Calculated properties

| crystal | space group | system | functional | remark | result | measured |
|---|---|---|---|---|---|---|
| Ti2ZrHfN4 | I-4m2 | - | GGA-PBE | - | volume per atom 10.9 A^3/atom | - |
| PtIrNiFe2 | Cm | - | r²SCAN | - | mass per unit volume 14.12 g/cm3; cohesive energy 5.48 eV atom⁻¹; total DOS at the Fermi energy 0.613 per eV per atom | - |
| KRbSe | P-62m | - | a learned potential, on a structure that the potential relaxed and DFT didn't | - | volume after relaxation with a machine-learning interatomic potential instead of DFT 35.43 A^3/atom; formation energy from a machine-learning potential on its own relaxed structure without DFT relaxation -1.203 eV atom⁻¹; MLIP energy above competing phases (MLIP-relaxed structure, no DFT relaxation) 68 meV atom⁻¹ | - |
| VMnMgTe3 | P-6c2 | double counting: following, kelvin: 600 | PBEsol+DMFT at 600 K with no U on the anions | - | magnetic-ion character at the poorer band edge in DMFT, set to 0 if gapless or if a wide band determines the gap 35 % | - |
| AlInN2 | P3m1 | - | GGA-PBEsol | - | unit cell dimension a 3.307 Å; unit-cell parameter c 5.454 Å; mass per unit volume 5.459 g/cm3; mean NN distance 1.954 Å; d_min(N–first shell) 1.868 Å; maximum distance from N to its first-shell neighbors 2.178 Å | - |
| AlZnCu2 | Pnma | - | a learned potential, quasi-harmonic to first order, on a structure that the potential relaxed and DFT didn't | - | orientationally averaged coefficient of linear thermal expansion α at room temperature from a machine-learned interatomic potential 17.2 ×10⁻⁶ K⁻¹; Grüneisen parameter γ at room temperature (MLIP) 2.00; MLIP-predicted isochoric thermal pressure coefficient at room temperature 5.97 MPa/K; axial thermal expansivity along a at room temperature using a machine-learned force field 19.2 ×10⁻⁶ K⁻¹; MLIP-predicted axial thermal expansion coefficient α_b at room temperature 13.5 ×10⁻⁶ K⁻¹; thermal expansion coefficient along the c axis at room temperature from a machine-learned potential 18.9 ×10⁻⁶ K⁻¹ | - |
| Ru2Cs3I9 | R3m | - | r²SCAN+rVV10 | - | largest site-resolved magnetic moment 0.77 μB; magnetic polarization J 0.00 T | - |
| Co3Fe3Si2 | R3m | - | r²SCAN | - | formation energy from the elements -0.38 eV atom⁻¹ | - |
| ZrP3 | Pnma | - | r²SCAN | - | formation energy from the elements -0.62 eV atom⁻¹ | - |
| NaSnAs | P63mc | - | PET-OMAD-S (machine-learned potential) | without LO-TO splitting | ω_max(Γ) 218 cm-1 | - |
| tristrontium tungstate (Sr3WO6) | P2_1/c | - | r²SCAN | - | clamped-ion dielectric permittivity ε(∞) 3.91; frequency of the lowest-lying optic mode at the zone centre 70 cm-1; highest Γ-point phonon frequency including LO–TO splitting 799 cm-1; mean polar phonon frequency 143 cm-1 | - |
| CaCs2SiO4 | Pmn2_1 | - | r²SCAN | - | mass per unit volume 4.32 g/cm3; energy above the convex hull of competing phases -4 meV atom⁻¹; cohesive energy 5.12 eV atom⁻¹ | - |
| CrNiO3 | R-3 | - | r²SCAN | - | computed lowest direct bandgap 0.28 eV | - |
| Tl2CaO4 | Cmcm | - | r²SCAN | without LO-TO splitting | ω_max(Γ) 561 cm-1 | - |
| A-site-ordered perovskite Fe4Cu3LuO12 | - | - | r²SCAN+U | - | largest site-resolved magnetic moment 3.91 μB | - |
| Pb3Gd | Pm-3m | - | r²SCAN | - | mass per unit volume 11.22 g/cm3; cohesive energy 3.50 eV atom⁻¹; total DOS at the Fermi energy 0.70 per eV per atom | - |
| V2AlBO8 | C2 | - | r²SCAN | - | magnetic moment per atom 0.00 μB/atom | - |
| IrMoTi2 | Fm-3m | - | anisotropic Eliashberg theory in PBEsol | - | T_c (aniso. Eliashberg) 2.2 K | - |
| NbK3Se4 | Pnma | - | r²SCAN+rVV10 with independent particles and HSE06's gap | - | ε_∞ (IPA) 4.93; variation of the optical absorption onset with polarisation 0.09 eV; absorption coefficient at 589 nm 0.00 per μm | - |
| ZnMn2As2 | P4_2/nmc | - | r²SCAN+rVV10 | - | mass per unit volume 5.45 g/cm3; energy above the convex hull of competing phases 31 meV atom⁻¹; cohesive energy 3.28 eV atom⁻¹ | - |
| B1 zirconium carbide | - | - | CHGNet 0.3.0 (machine-learned potential) | - | volume per atom 13.2 A^3/atom | volume = 12.98 Å³/atom (298 K, diffraction) |
| RuWTiC | P-6m2 | - | r²SCAN | - | electronic density of states near the Fermi level (within about 0.2 eV) 0.485 states/eV per atom | - |
| Nb2ReOs | Fm-3m | - | anisotropic Eliashberg theory in PBEsol | - | T_c (aniso. Eliashberg) 11.4 K | - |
| PtCaNaH6 | F-43m | - | r²SCAN | - | logarithmic average phonon frequency ω_log in r2SCAN 67.3 meV; r2SCAN London penetration depth λ_L in the clean limit 70 nm; coherence length ξ of the defect-free superconductor calculated with the r2SCAN functional 437 nm; spread of SC gap Δ(k) over the FS, r2SCAN 14 %; r2SCAN product λ⟨ω²⟩ of EPC constant and mean square phonon frequency 6177 meV² | - |
| malayaite (SnCaSiO5) | - | - | r²SCAN | - | mass per unit volume 4.52 g/cm3; energy above the convex hull of competing phases -3 meV atom⁻¹; cohesive energy 5.78 eV atom⁻¹ | density = 4.3 g/cm³ (malayaite) |
| Cs2PoF6 | Fm-3m | - | r²SCAN | - | mass per unit volume 4.73 g/cm3; energy above the convex hull of competing phases 50 meV atom⁻¹; cohesive energy 3.66 eV atom⁻¹ | - |
| Ni2CaSi2 | I4/mmm | keeping the LaNi2Si2 lattice | GGA-PBEsol | - | mean NN distance 2.483 Å; mean bond length between the Ca site and its 18 nearest neighbours 3.186 Å | - |
| GdCo2Be2 | I4/mmm | - | r²SCAN | - | mass per unit volume 7.26 g/cm3; cohesive energy 4.21 eV atom⁻¹; total DOS at the Fermi energy 0.25 per eV per atom | - |
| Pb2CaTeO6 | R-3 | - | r²SCAN | - | mass per unit volume 7.84 g/cm3; energy above the convex hull of competing phases 6 meV atom⁻¹; cohesive energy 4.43 eV atom⁻¹ | Pb2CaTeO6 (monoclinic): density = 7.888 g/cm³ (X-ray density) |
| silver(II) fluoride (AgF2) | I4/mcm | - | HSE | - | computed energy band gap 1.95 eV | AgF2 (alpha-AgF2, Pbca): band gap = 2.2 eV (ceramic, spectroscopic ellipsometry) |
| zinc blende aluminum arsenide | - | +1.6% strain applied along the [001] axis | GGA-PBEsol | - | volume per atom 23.0 A^3/atom | unstrained AlAs (F-43m): volume = 22.67 Å³/atom (diffraction) |
| Mn2Na2OSe2 | I4/mmm | - | r²SCAN | - | computed lowest direct bandgap 1.94 eV | - |